Computed values

According to r²SCAN, Cu₂Ga₃NiSc₂Zr in Amm2, orthorhombic has an optical absorption per unit volume of a small spherical particle in water between 400 and 700 nm of 14 μm²/μm³ and an optical absorption per unit volume of a small spherical particle in water between 700 and 1350 nm of 4.5 μm²/μm³. At the HSE06 level, the CN₃Nb₃Ti(112̄0) surface in R3m, rhombohedral (6.2 Å thick film) shows a calculated energy band gap of 0.0 eV. According to r²SCAN, Au₈Ga in I4/mmm, tetragonal has a density of states at the Fermi energy of 0.30 per eV per atom. At the r²SCAN level, Sc3NiAl3Ge2 in P-62m shows a closest Ni–Al contact distance of 2.51 Å, a closest Al–Ge contact distance of 2.61 Å and a closest Sc–Ni contact distance of 2.69 Å. According to r2SCAN+rVV10, Ag2HfTe3 in C2/m has a slope of Eg versus pressure of -58.2 meV/GPa, a calculated band-gap deformation potential dE_g/d ln V of 2.36 eV, a calculated hydrostatic deformation potential of the lowest direct gap (dE/d ln V) of 1.40 eV and a bulk modulus B of 40.5 GPa. At the r2SCAN+rVV10 with HSE06 band edges level, a vacant Bi site in Bi₆O₁₂Te in R3̄, rhombohedral (growth conditions giving the lowest defect formation energy) shows a charge-state +3 formation energy (EF at the VB maximum) of 2.63 eV, a charge-state +2 formation energy (EF at the VB maximum) of 2.71 eV, a charge-state +1 formation energy (EF at the VB maximum) of 3.25 eV and a charge-state -3 formation energy (EF at the VB maximum) of 7.43 eV. According to MEAM (force field), FePd in Pm3̄m, cubic (remark: not the ground state; without LO-TO splitting) has a highest optical phonon frequency at Γ of 244 cm^-1. At the r²SCAN level, AuGaMgY in F4̄3m, cubic shows a shear modulus of 28.4 GPa, a modulus of elasticity of 76.2 GPa, a Poisson coefficient of 0.34, a crystal density of 7.75 g/cm³, a bulk modulus B of 80.2 GPa and a universal anisotropy of 0.75. At the r²SCAN level, B₄LaNi in I4/mmm, tetragonal shows an ε″ (interband, 3 eV) of 13 and an ε″ (interband, 5 eV) of 7.5. At the PET-OMat-S (machine-learned potential) level, Nb4Ni3 in P6/mmm shows a formation energy from the elements of -0.2 eV atom⁻¹. At the r²SCAN level, Cu₂NbPd₅ in I4/mmm, tetragonal shows a formation energy from the elements of -0.3 eV atom⁻¹. According to HSE06, BiTe₂Tl in R3̄m, rhombohedral has a calculated lowest direct bandgap of 0.67 eV and a calculated band-gap energy (incl. SOC) of 0.00 eV. At the r²SCAN level, Ag₄F₅Li in I4, tetragonal shows an effective mass of conduction electrons within the a–b plane of 0.54 m_0 and a c-axis electron effective mass of 1.2 m_0. According to r2SCAN+rVV10, C₁₆H₁₇NO in P2₁, monoclinic has a K0 of 13 GPa. According to r²SCAN, CaCu₄Mg₂ in I4/mmm, tetragonal has a N_3d(EF) of Ca in states/(eV·Ca atom) of 0.44 and a N_3d(EF) of Cu in states/(eV·Cu atom) of 0.062. According to r²SCAN, Mg3AgAu2 in P-3m1 has an unscreened plasma frequency of 7.76 eV, a square root of the mean-square Fermi velocity of 12.5 ×10⁵ m/s, a bulk resistivity × electron mean free path of 10.5 ×10⁻¹⁶ Ω m², a smallest intraband plasma frequency of 7.48 eV, a largest principal plasma frequency of 7.90 eV and a resistivity–mean free path product along the best axis of 10.1 ×10⁻¹⁶ Ω m². According to r2SCAN+U+rVV10, the Ga₂O₄V(011) surface in Imma, orthorhombic has a surface energy γ of 1.2 J/m². At the r²SCAN level, Al₅Au₄Ca₂ in Fmmm, orthorhombic shows a L* value of 82, an a* of 0.00, a b* of 3 and a C* of 3. According to HSE06, Ag₂Cl₆Sn in R3̄, rhombohedral has a cell volume per atom of 30 Å³ per atom. According to LDA, Ru₁₀TaTi in Pmmm, orthorhombic has a N(E) within ~0.4 eV of EF of 1.038 states/eV per atom. According to HSE06, KInSe2 in C2/c has a cell volume per atom of 33 Å³ per atom. In experiments on it, the volume is 31.17 Å³/atom (diffraction). According to full matrix elements in PBEsol, on HSE06's bands, Cu2GaBS4 in I-4 has a mobility of electrons from a full-matrix-element calculation of 180 cm² V⁻¹ s⁻¹. At the r²SCAN level, V4ZnGaN2 in P-6m2 shows an unscreened plasma frequency of 2.52 eV, a square root of the mean-square Fermi velocity of 2.42 ×10⁵ m/s, a bulk resistivity × electron mean free path of 20.1 ×10⁻¹⁶ Ω m², a smallest intraband plasma frequency of 1.12 eV, a largest principal plasma frequency of 2.98 eV and a resistivity–mean free path product along the best axis of 14.6 ×10⁻¹⁶ Ω m². At the r²SCAN level, B₂O₆ScY in R3̄, rhombohedral shows an electron Fröhlich coupling constant of 4.31, a polaron binding energy for electrons of 322 meV, a Fröhlich electron-phonon coupling parameter for holes of 4.81, a binding energy of the hole polaron of 363 meV and an average longitudinal optical (LO) phonon energy of 70 meV.